Computed values

At the evGW0 from PBE level, BaZnOTe (space group R3m) shows a minimum direct band gap (evGW0) of 3.41 eV.
In experiments on CuBS2 (I-42d), the optical gap is 3.61 eV (at an unstated temperature, by diffuse reflectance, on a powder). According to evGW0 from PBE, CuBS₂ (space group I4̄2d) has a minimum direct band gap (evGW0) of 2.68 eV.
According to evGW0 from r2SCAN, RhBO₃ (space group R3̄c) has a minimum direct band gap (evGW0) of 3.11 eV.